r2SCAN meta-GGA gives the lithium americium antimonide Li4AmSb2 (#166) an absolute local spin moment on Am including SOC of 6.49 μB and a total spin mag. moment incl. SO coupling of 6.86 μB per formula unit.
r2SCAN meta-GGA gives Fe2Ni9Al intermetallic (#123) a zz component of the Fe electric-field-gradient tensor in its principal axis system of 0.34 ×10²¹ V/m², a η of the EFG at Fe of 0.00, a zz component of the Al electric-field-gradient tensor in its principal axis system of -0.05 ×10²¹ V/m², a η of the EFG at Al of 0.00, an absolute value of the nuclear quadrupole coupling constant of aluminum of 0.186 MHz and a frequency of the uppermost Al NQR line of 0.056 MHz.
r2SCAN meta-GGA predicts that the (331) face of barium zinc indium oxide Ba3Zn5In2O11 (#216) has a specific surface energy of 1.22 J/m^2.
HISS gives the (110) surface of rock-salt SrS (Fm-3m) (4.2 Å film) a calculated band gap of 3.93 eV. As measured, bulk SrS (Fm-3m) has a band gap of 4.32 eV (an indirect gap, at an unstated temperature).
DFT (PBEsol) predicts that B19 TiPd (Pmma) has a DOS near EF (about ±0.2 eV) of 1.168 states/eV per atom and an average Fermi velocity of 3.024 10⁵ m/s.
MVS predicts that Mo3V (Cmcm) has a DOS near EF (about ±0.2 eV) of 0.526 states/eV per atom.
r2SCAN with spin–orbit coupling gives holes in sodium orthosilicate (#2) (remark: The holes are so heavy that they may hop rather than move in bands, which the calculation assumes) a Seebeck coefficient S at T = 300 K and doping concentration 1e+18 cm⁻³ of 796 μV/K, a Seebeck coefficient S at T = 300 K and doping concentration 1e+19 cm⁻³ of 598 μV/K, a Seebeck coefficient S at T = 300 K and doping concentration 1e+20 cm⁻³ of 400 μV/K and a Seebeck coefficient S at T = 300 K and doping concentration 1e+21 cm⁻³ of 208 μV/K.
r2SCAN meta-GGA gives NiGaAl (Pnma) an Al 3p orbital occupancy per atom of 2.1 and a band center ε_3p − EF of occupied Al states of -4.17 eV.
r2SCAN meta-GGA predicts that LiPuIr intermetallic (#129) has a ρ × λ (worst axis) of 30.0 ×10⁻¹⁶ Ω m².
r2SCAN+U+rVV10 predicts that the cesium manganese plutonium iodide CsMnPuI6 (#149) has an electron DOS effective mass of 21 m₀, an electron effective density of states (Nc) at 300 K of 2.4e+21 per cm³, a separation between the lowest conduction band and the next one of the same spin of 0.00 eV, a valence band DOS mass of 18 m₀, an effective density of states for holes at T = 300 K of 2e+21 per cm³ and a spacing between the uppermost valence band and the next one of like spin of 0.14 eV.
r2SCAN+rVV10 gives the strontium scandium telluride SrSc2Te4 (#63) an electron DOS effective mass of 0.63 m₀, an electron effective density of states (Nc) at 300 K of 1.2e+19 per cm³, a ΔE to next CB of 0.11 eV, an effective mass (holes) of 0.49 m₀, a valence band DOS mass of 0.51 m₀ and an effective density of states for holes at T = 300 K of 9.1e+18 per cm³.
r2SCAN+rVV10 gives a neutral Te vacancy in Cu2MgSiTe3S (Cm) a change in net magnetic moment per vacancy of 0.00 μB.
r2SCAN meta-GGA predicts that KGdW2O8 (C2/c) has a convex hull distance ΔE_hull of 0.0 meV per atom, an atomization energy per atom of 6.38 eV per atom, a mass density of 7.14 g cm⁻³ and an energy of formation including the spin-orbit interaction of -2.745 eV per atom. Experimentally, it has a density of 7.27 g/cm³ (single crystal).
r2SCAN meta-GGA gives RbKTl2O2 (Cm) an average on-site force constant of Rb of 43 N/m, an average on-site force constant of K of 36 N/m, an average on-site force constant of Tl of 96 N/m and an average on-site force constant of O of 78 N/m.
SCAN predicts that beta-germanium nitride (#176) has a lattice parameter a of 8.052 Å and a unit cell dimension c of 3.084 Å. As measured, it has a = 8.032, c = 3.078 Å (β).
r2SCAN's bands fitted to HSE06's (with spin-orbit coupling) predicts that the thorium aluminum carbide ThAl4C4 (#87) (temperature: 900, bands: hse06, carriers: electrons, doping: 19) has a bandgap of the input band structure (HSE06 with SOC) of 0.35 eV.